In experiments on GaP (P63mc), the band gap is 2.19 eV (nanostructure, film, 10 K, photoluminescence excitation). We ran DFT-HSE06 on hexagonal gallium monophosphide and found that its calculated band gap is 2.1 eV.